Computed values

Q: What does r2SCAN give for tetragonal ZrAuGa$_{2}$ (space group P4/mmm)?
A: The convex hull distance ΔE$_{hull}$ is 1 meV/atom, the cohesion energy is 4.25 eV atom⁻¹, the density of states at the Fermi level is 0.33 per eV per atom, the bare electronic specific heat coefficient γ is 3.12 mJ/(mol K²), the mass density is 10.17 g/cm^3 and the energy of formation including the spin-orbit interaction is -0.567 eV atom⁻¹.

Q: What does r2SCAN give for tetragonal Fe$_{4}$RhPd$_{4}$ (space group I4/mmm)?
A: The convex hull distance ΔE$_{hull}$ is 87 meV/atom, the cohesion energy is 4.59 eV atom⁻¹, the density of states at the Fermi level is 0.52 per eV per atom, the bare electronic specific heat coefficient γ is 11.07 mJ/(mol K²) and the mass density is 10.02 g/cm^3.

Q: What does PBEsol+DMFT give for trigonal NiAuAgIn$_{2}$ (space group P3m1) (-1% uniaxial strain along [11-20])?
A: The Sommerfeld coefficient γ is 7.240 mJ/(mol K²).

Q: What does r2SCAN give for La3AgAl3Sn2 (space group P-62m)?
A: The convex hull distance ΔE$_{hull}$ is 75 meV/atom, the cohesion energy is 4.15 eV atom⁻¹, the density of states at the Fermi level is 0.44 per eV per atom, the bare electronic specific heat coefficient γ is 9.36 mJ/(mol K²), the mass density is 6.06 g/cm^3 and the energy of formation including the spin-orbit interaction is -0.597 eV atom⁻¹.

Task: estimate the r2SCAN result for monoclinic Au$_{2}$InGa$_{2}$ (space group P2$_{1}$/m).
Answer: convex hull distance ΔE$_{hull}$ 91 meV/atom, cohesion energy 3.16 eV atom⁻¹, density of states at the Fermi level 0.28 per eV per atom, bare electronic specific heat coefficient γ 3.30 mJ/(mol K²), mass density 10.7 g/cm^3 and energy of formation including the spin-orbit interaction -0.188 eV atom⁻¹

Task: estimate the r2SCAN+rVV10 result for Ba2Se3S (space group P1).
Answer: S$_{vib}$ at 50 K 46.2 J/(mol K), S$_{vib}$ at 100 K 112.8 J/(mol K), S$_{vib}$ at 200 K 202.2 J/(mol K), S$_{vib}$ at 298 K 258.6 J/(mol K), S$_{vib}$ at 600 K 361.2 J/(mol K) and S$_{vib}$ at 1000 K 436.8 J/(mol K)

Q: What does r2SCAN give for tetragonal Sc$_{2}$RuBi (space group P4/mmm)?
A: The convex hull distance ΔE$_{hull}$ is 124 meV/atom, the cohesion energy is 4.74 eV atom⁻¹, the density of states at the Fermi level is 0.28 per eV per atom, the bare electronic specific heat coefficient γ is 2.64 mJ/(mol K²), the mass density is 7.85 g/cm^3 and the energy of formation including the spin-orbit interaction is -0.562 eV atom⁻¹.

Task: estimate the r2SCAN result for Zr4Mn (space group I4/m).
Answer: convex hull distance ΔE$_{hull}$ 118 meV/atom, cohesion energy 5.13 eV atom⁻¹, density of states at the Fermi level 1.18 per eV per atom, bare electronic specific heat coefficient γ 13.90 mJ/(mol K²) and mass density 6.60 g/cm^3

Q: What does r2SCAN give for tetragonal Zr$_{5}$PdIn$_{4}$ (space group P4/mmm)?
A: The convex hull distance ΔE$_{hull}$ is 30 meV/atom, the cohesion energy is 4.68 eV atom⁻¹, the density of states at the Fermi level is 0.60 per eV per atom, the bare electronic specific heat coefficient γ is 14.2 mJ/(mol K²) and the mass density is 8.01 g/cm^3.

Task: estimate the r2SCAN result for orthorhombic InAlPSb (space group P222$_{1}$).
Answer: minimum optical phonon frequency ω$_{min}$ at the Γ point (imaginary modes negative) 53.34 cm-1, average linear thermal expansion coefficient at 300 K 4.528 ppm/°C, Grüneisen constant γ at 300 K 0.606, C$_{p}$(300 K) 90.96 J/(mol K) and entropy at 298.15 K 129.20 J/(mol K)

Task: estimate the PET-OMAD-S (machine-learned potential) result for monoclinic Ge$_{3}$HfO$_{8}$ (space group C2/m).
Answer: minimum optical phonon frequency ω$_{min}$ at the Γ point (imaginary modes negative) 73.11 cm-1, average linear thermal expansion coefficient at 300 K 4.357 ppm/°C, Grüneisen constant γ at 300 K 0.956, C$_{p}$(300 K) 218.9 J/(mol K) and entropy at 298.15 K 198.0 J/(mol K)

Q: What does r2SCAN give for orthorhombic Mg$_{2}$Co$_{3}$Ga$_{4}$ (space group Fmmm)?
A: The convex hull distance ΔE$_{hull}$ is 67 meV/atom, the cohesion energy is 3.36 eV atom⁻¹, the density of states at the Fermi level is 0.34 per eV per atom, the bare electronic specific heat coefficient γ is 7.20 mJ/(mol K²) and the mass density is 6.31 g/cm^3.

Q: What does PBEsol+DMFT give for MgScRh (space group I4mm)?
A: The Sommerfeld coefficient γ is 2.361 mJ/(mol K²).

Q: What does r2SCAN give for orthorhombic PbAl$_{2}$O$_{4}$ (space group Ama2)?
A: The C$_{V}$ at 50 K is 27.3 J/(mol K), the C$_{V}$ at 100 K is 54.6 J/(mol K), the C$_{V}$ at 200 K is 96.6 J/(mol K), the C$_{V}$ at 298 K is 123.2 J/(mol K), the C$_{V}$ at 600 K is 156.8 J/(mol K) and the C$_{V}$ at 1000 K is 167.3 J/(mol K).

In experiments on unstrained Co (P63/mmc), the Sommerfeld coefficient is 4.73 mJ/(mol K²) (low-temperature specific heat).
Q: What does PBEsol+DMFT give for cubic Co (space group P4$_{1}$32) (-2.4% biaxial strain in the (001) plane)?
A: The Sommerfeld coefficient γ is 15.36 mJ/(mol K²).

Task: estimate the PBEsol+DMFT result for the (110) surface of tetragonal Y$_{3}$Co$_{2}$Zn (space group P4/mmm) (4.7 Å film).
Answer: Sommerfeld coefficient γ 20.052 mJ/(mol K²)

Task: estimate the r2SCAN result for orthorhombic Mg$_{2}$GaO$_{2}$(BO$_{3}$) (space group Pbam).
Answer: C$_{V}$ at 50 K 8.1 J/(mol K), C$_{V}$ at 100 K 40.5 J/(mol K), C$_{V}$ at 200 K 108.9 J/(mol K), C$_{V}$ at 298 K 148.5 J/(mol K), C$_{V}$ at 600 K 196.2 J/(mol K) and C$_{V}$ at 1000 K 213.3 J/(mol K)

Task: estimate the r2SCAN result for SnGe2O4 (space group P42/mbc).
Answer: S$_{vib}$ at 50 K 12.6 J/(mol K), S$_{vib}$ at 100 K 42.0 J/(mol K), S$_{vib}$ at 200 K 104.3 J/(mol K), S$_{vib}$ at 298 K 155.4 J/(mol K), S$_{vib}$ at 600 K 263.2 J/(mol K) and S$_{vib}$ at 1000 K 349.3 J/(mol K)

Task: estimate the r2SCAN result for tetragonal TaWRh$_{6}$ (space group P4/mmm).
Answer: convex hull distance ΔE$_{hull}$ 16 meV/atom, cohesion energy 6.52 eV atom⁻¹, density of states at the Fermi level 0.55 per eV per atom, bare electronic specific heat coefficient γ 10.32 mJ/(mol K²), mass density 14.31 g/cm^3 and energy of formation including the spin-orbit interaction -0.445 eV atom⁻¹

As measured, Na2HPO4 (P21/m) has a standard entropy of 35.97 cal/(mol K) (298.15 K, adiabatic calorimetry).
Task: estimate the r2SCAN result for monoclinic Na$_{2}$HPO$_{4}$ (space group P2$_{1}$/c).
Answer: S$_{vib}$ at 50 K 11.2 J/(mol K), S$_{vib}$ at 100 K 40.8 J/(mol K), S$_{vib}$ at 200 K 99.2 J/(mol K), S$_{vib}$ at 298 K 145.6 J/(mol K), S$_{vib}$ at 600 K 248.8 J/(mol K) and S$_{vib}$ at 1000 K 337.6 J/(mol K)

Task: estimate the r2SCAN, harmonic, at constant volume result for tetragonal TiNi$_{6}$Zn (space group P4/mmm).
Answer: harmonic heat capacity C$_{V}$ at 298 K (r2SCAN) 183.2 J/(mol K)

Task: estimate the PBEsol+DMFT result for rhombohedral Mg$_{2}$Ni$_{3}$As (space group R$\bar{3}$m).
Answer: Sommerfeld coefficient γ 10.128 mJ/(mol K²)

Q: What does r2SCAN+U give for monoclinic Ca$_{3}$MnO$_{4}$ (space group C2/m)?
A: The C$_{V}$ at 50 K is 17.6 J/(mol K), the C$_{V}$ at 100 K is 68.8 J/(mol K), the C$_{V}$ at 200 K is 140.0 J/(mol K), the C$_{V}$ at 298 K is 168.0 J/(mol K), the C$_{V}$ at 600 K is 191.2 J/(mol K) and the C$_{V}$ at 1000 K is 196.0 J/(mol K).

In the lab, Mn3Ge (hexagonal kagome, antiferromagnetic, P63/mmc) shows a bulk modulus of 65.9 GPa (single crystal, 300 K, resonant ultrasound spectroscopy).
Task: estimate the r2SCAN result for Cu3Au-type Mn$_{3}$Ge.
Answer: equilibrium volume at 300 K 14.10 Å3/atom, mass density at 300 K 6.99 g/cm^3, static bulk modulus B$_{0}$ 82 GPa, B(0 K) 79 GPa, B(300 K) 74 GPa and heat capacity C$_{p}$ at 300 K 98.0 J/(mol K)

Experiment gives NdPt5 (P6/mmm) a formation enthalpy of -330 kJ/mol (powder, direct synthesis calorimetry).
Task: estimate the r2SCAN result for CaCu5-type NdPt$_{5}$ (remark: 4f levels left out).
Answer: convex hull distance ΔE$_{hull}$ 0.0 meV/atom, density of states at the Fermi level 0.65 per eV per atom, bare electronic specific heat coefficient γ 9.24 mJ/(mol K²), mass density 16.83 g/cm^3 and energy of formation including the spin-orbit interaction -0.748 eV atom⁻¹

Task: estimate the PBEsol+DMFT result for hexagonal Ni$_{3}$Pb (space group P6$_{3}$/mmc).
Answer: Sommerfeld coefficient γ 8.268 mJ/(mol K²)

Task: estimate the r2SCAN result for Ta2Cr3Fe (space group R-3m).
Answer: convex hull distance ΔE$_{hull}$ 78 meV/atom, cohesion energy 5.13 eV atom⁻¹, density of states at the Fermi level 0.66 per eV per atom, bare electronic specific heat coefficient γ 9.30 mJ/(mol K²), mass density 11.67 g/cm^3 and energy of formation including the spin-orbit interaction 0.040 eV atom⁻¹

Q: What does PBEsol+DMFT give for rhombohedral LaRhNiZn (space group R3m)?
A: The Sommerfeld coefficient γ is 7.348 mJ/(mol K²).

Task: estimate the PBEsol+DMFT result for monoclinic Nb$_{2}$Pt (space group C2/m).
Answer: Sommerfeld coefficient γ 5.613 mJ/(mol K²)

Q: What does r2SCAN give for Pd3Zn8 (space group C2/m)?
A: The convex hull distance ΔE$_{hull}$ is 7 meV/atom, the cohesion energy is 2.58 eV atom⁻¹, the density of states at the Fermi level is 0.24 per eV per atom, the bare electronic specific heat coefficient γ is 6.3 mJ/(mol K²) and the mass density is 9.14 g/cm^3.

Task: estimate the r2SCAN+rVV10 result for ZrSiSrO$_{x}$ glass (Zr:Si:Sr = 76:15:9) (remark: a learned potential made the glass).
Answer: vibrational entropy at 300 K 2.24 k_B per atom and phonon zero-point energy 72.3 meV/atom

Q: What does r2SCAN give for orthorhombic AuGeS (space group Pmn2$_{1}$)?
A: The S$_{vib}$ at 50 K is 15.6 J/(mol K), the S$_{vib}$ at 100 K is 41.4 J/(mol K), the S$_{vib}$ at 200 K is 81.9 J/(mol K), the S$_{vib}$ at 298 K is 109.5 J/(mol K), the S$_{vib}$ at 600 K is 160.2 J/(mol K) and the S$_{vib}$ at 1000 K is 198.0 J/(mol K).